formula; space group; theory; result; observed
orthorhombic MnSn3Te4; Cmmm, orthorhombic; r2SCAN+rVV10; "energy above hull 37 meV/atom; cohesive energy 3.30 eV/atom; states at Fermi level 0.005 per eV per atom; unenhanced Sommerfeld coefficient 0.104 mJ/(mol K²); density 6.41 g/cm³; formation energy with spin-orbit coupling -0.305 eV/atom"; -
cubic Ba6Bi2NS; Fm-3m, cubic; r2SCAN+rVV10; "energy above hull 102 meV/atom; cohesive energy 3.87 eV/atom; states at Fermi level 0.47 per eV per atom; unenhanced Sommerfeld coefficient 11.1 mJ/(mol K²); density 5.74 g/cm³; formation energy with spin-orbit coupling -1.227 eV/atom"; -
cubic ScTiZnGa; F-43m, cubic; r2SCAN; "energy above hull 79 meV/atom; cohesive energy 3.69 eV/atom; states at Fermi level 0.39 per eV per atom; unenhanced Sommerfeld coefficient 3.64 mJ/(mol K²); density 5.55 g/cm³"; -
PaNiBN; P4/nmm; r2SCAN; "energy above hull 1 meV/atom; cohesive energy 6.62 eV/atom; states at Fermi level 0.32 per eV per atom; unenhanced Sommerfeld coefficient 2.96 mJ/(mol K²); density 11.22 g/cm³; formation energy with spin-orbit coupling -1.129 eV/atom"; -
monoclinic VSbS2; C2/c, monoclinic; r2SCAN; "energy above hull 83 meV/atom; cohesive energy 4.04 eV/atom; states at Fermi level 0.36 per eV per atom; unenhanced Sommerfeld coefficient 3.40 mJ/(mol K²); density 4.74 g/cm³; formation energy with spin-orbit coupling -0.761 eV/atom"; -
tetragonal LaNiAgSi2; P4/nmm, tetragonal; r2SCAN; "energy above hull 17 meV/atom; cohesive energy 4.81 eV/atom; states at Fermi level 0.32 per eV per atom; unenhanced Sommerfeld coefficient 3.75 mJ/(mol K²); density 6.76 g/cm³"; -
CaAu2ZnAl2; P-3m1; r2SCAN; "energy above hull 68 meV/atom; cohesive energy 3.46 eV/atom; states at Fermi level 0.27 per eV per atom; unenhanced Sommerfeld coefficient 3.84 mJ/(mol K²); density 7.88 g/cm³; formation energy with spin-orbit coupling -0.549 eV/atom"; -
CuAsF6; Fm-3m; r2SCAN; "energy above hull 104 meV/atom; cohesive energy 3.51 eV/atom; states at Fermi level 0.12 per eV per atom; unenhanced Sommerfeld coefficient 2.16 mJ/(mol K²); density 3.56 g/cm³"; -
hexagonal Zr3Ti2Pt3; P6_3/mcm, hexagonal; r2SCAN; "energy above hull 0.0 meV/atom; cohesive energy 6.40 eV/atom; states at Fermi level 0.70 per eV per atom; unenhanced Sommerfeld coefficient 13.12 mJ/(mol K²); density 10.76 g/cm³; formation energy with spin-orbit coupling -0.977 eV/atom"; -
tetragonal CaRh2P2; I4/mmm, tetragonal; r2SCAN; "energy above hull 32 meV/atom; cohesive energy 5.01 eV/atom; states at Fermi level 0.63 per eV per atom; unenhanced Sommerfeld coefficient 7.45 mJ/(mol K²); density 6.57 g/cm³"; Sommerfeld coefficient = 10.7 mJ/(mol K²) (by heat capacity, on single crystals)
rhombohedral Hf2BiAs; R3m, rhombohedral; r2SCAN; "energy above hull 51 meV/atom; cohesive energy 5.15 eV/atom; states at Fermi level 0.07 per eV per atom; unenhanced Sommerfeld coefficient 0.68 mJ/(mol K²); density 11.86 g/cm³; formation energy with spin-orbit coupling -0.666 eV/atom"; -
monoclinic Ca2CuSn2; C2/m, monoclinic; r2SCAN; "energy above hull 3 meV/atom; cohesive energy 3.51 eV/atom; states at Fermi level 0.31 per eV per atom; unenhanced Sommerfeld coefficient 3.65 mJ/(mol K²); density 5.00 g/cm³; formation energy with spin-orbit coupling -0.599 eV/atom"; -
orthorhombic CaCu5Al7; Imm2, orthorhombic; r2SCAN; "energy above hull 0.0 meV/atom; cohesive energy 3.90 eV/atom; states at Fermi level 0.24 per eV per atom; unenhanced Sommerfeld coefficient 7.3 mJ/(mol K²); density 4.74 g/cm³"; -
Ag4Zn5Ga2; C2/m; r2SCAN; "energy above hull 69 meV/atom; cohesive energy 2.20 eV/atom; states at Fermi level 0.24 per eV per atom; unenhanced Sommerfeld coefficient 6.3 mJ/(mol K²); density 8.33 g/cm³"; -
monoclinic CaV4O8; C2/m, monoclinic; r2SCAN+U; "energy above hull 112 meV/atom; states at Fermi level 0.22 per eV per atom; unenhanced Sommerfeld coefficient 6.9 mJ/(mol K²); density 3.74 g/cm³"; -
hexagonal Mg6IrGa2; P-62m, hexagonal; r2SCAN; "energy above hull 36 meV/atom; cohesive energy 2.81 eV/atom; states at Fermi level 0.26 per eV per atom; unenhanced Sommerfeld coefficient 5.58 mJ/(mol K²); density 4.71 g/cm³; formation energy with spin-orbit coupling -0.241 eV/atom"; -
monoclinic Au4InSn3; P2/c, monoclinic; r2SCAN; "energy above hull 51 meV/atom; cohesive energy 3.36 eV/atom; states at Fermi level 0.41 per eV per atom; unenhanced Sommerfeld coefficient 7.76 mJ/(mol K²); density 11.38 g/cm³; formation energy with spin-orbit coupling -0.119 eV/atom"; -
tetragonal Ta4Ru5Sn; P4/mmm, tetragonal; r2SCAN; "energy above hull 105 meV/atom; cohesive energy 6.96 eV/atom; states at Fermi level 0.80 per eV per atom; unenhanced Sommerfeld coefficient 18.7 mJ/(mol K²); density 14.07 g/cm³; formation energy with spin-orbit coupling -0.312 eV/atom"; -
tetragonal Ta3Nb2Au; P4/mmm, tetragonal; r2SCAN; "energy above hull 63 meV/atom; cohesive energy 6.73 eV/atom; states at Fermi level 0.83 per eV per atom; unenhanced Sommerfeld coefficient 11.70 mJ/(mol K²); density 14.34 g/cm³; formation energy with spin-orbit coupling -0.049 eV/atom"; -
MgNiRh2; P4/mmm; r2SCAN; "energy above hull 70 meV/atom; cohesive energy 4.49 eV/atom; states at Fermi level 0.57 per eV per atom; unenhanced Sommerfeld coefficient 5.32 mJ/(mol K²); density 9.00 g/cm³"; -
hexagonal YCo2Al9; P6/mmm, hexagonal; r2SCAN; "energy above hull 61 meV/atom; cohesive energy 4.16 eV/atom; states at Fermi level 0.34 per eV per atom; unenhanced Sommerfeld coefficient 9.6 mJ/(mol K²); density 3.73 g/cm³"; -
tetragonal NbVNi2; P4/mmm, tetragonal; r2SCAN; "energy above hull 89 meV/atom; cohesive energy 5.24 eV/atom; states at Fermi level 0.93 per eV per atom; unenhanced Sommerfeld coefficient 8.72 mJ/(mol K²); density 8.46 g/cm³"; -
Ba2LaRh; P4/nmm; r2SCAN; "energy above hull 48 meV/atom; cohesive energy 3.72 eV/atom; states at Fermi level 0.64 per eV per atom; unenhanced Sommerfeld coefficient 6.04 mJ/(mol K²); density 4.93 g/cm³"; -
orthorhombic Ru5Rh7; Cmmm, orthorhombic; r2SCAN; "energy above hull 37 meV/atom; cohesive energy 5.77 eV/atom; states at Fermi level 0.91 per eV per atom; unenhanced Sommerfeld coefficient 25.6 mJ/(mol K²); density 12.45 g/cm³"; -